Measurements on unstrained BaS (Fm-3m) find a band gap of 4.0 eV. Calculations on rock salt barium monosulfide ((001)-plane biaxial strain: +1%) with HSE06@PBE yield a calculated band gap Eg of 3.02 eV.

Experiment gives unstrained GeSe (Pnma) a band gap of 1.2 eV (optical). Calculations on alpha-germanium(II) selenide ([001] axis strained uniaxially by -0.75%) with HSE06 yield a calculated band gap Eg of 1.42 eV.

With r2SCAN, we obtain for RuB8O6 (P-3) a calculated band gap Eg of 0.00 eV.

With LDA, we obtain for LuRu2Si2 (I4/mmm) (on the lattice of LaRu2Si2) a calculated band gap Eg of 0.00 eV.

With r2SCAN, we obtain for AcS (Fm-3m, #225) a calculated band gap Eg of 0.00 eV.

With HSE06, we obtain for TaAu3Te4 (I-42m, #121) a calculated band gap Eg of 0.07 eV.

In the lab, Ta2SrK2O7 (I4/mmm) shows a band gap of 3.8 eV (powder, diffuse reflectance). Calculations on Ruddlesden–Popper Ta2SrK2O7 with r2SCAN+rVV10 yield a calculated band gap Eg of 2.61 eV.

In the lab, PtTa (phase not stated) shows a band gap of 0 eV (a metal, no gap). Calculations on PtTa (P4/mmm, #123) with PBEsol yield a calculated band gap Eg of 0.00 eV.

With r2SCAN, we obtain for LuRuRhSn (F-43m) a calculated band gap Eg of 0.00 eV.

Calculations on Sn2ZnIr2Ti2 (P-4m2, #115) with HSE06 yield a calculated band gap Eg of 0.52 eV.

With HSE06, we obtain for YLuBr6 (Amm2, #38) a calculated band gap Eg of 3.76 eV.

Calculations on YAgCs2Cl6 (Fm-3m, #225) (lattice parameters set to Cs2AgSbCl6 values) with PBEsol yield a calculated band gap Eg of 3.69 eV.

With HSE06, we obtain for K3CuO2 (I4/mmm) a calculated band gap Eg of 2.74 eV.

Calculations on RhLi3O3 (P1, #1) (start: r²SCAN) with GW (G0W0 from r2SCAN) yield a calculated band gap Eg of 3.54 eV.

When unstrained CdSe (zincblende, F-43m) is measured, the band gap is 1.7 eV (300 K). Calculations on zinc blende cadmium(II) selenide ((001)-plane biaxial strain: +0.8%) with HSE06@PBE yield a calculated band gap Eg of 1.32 eV.

With TASK, we obtain for PtYAs (F-43m, #216) (lattice parameters set to YPtSb values) a calculated band gap Eg of 0.00 eV.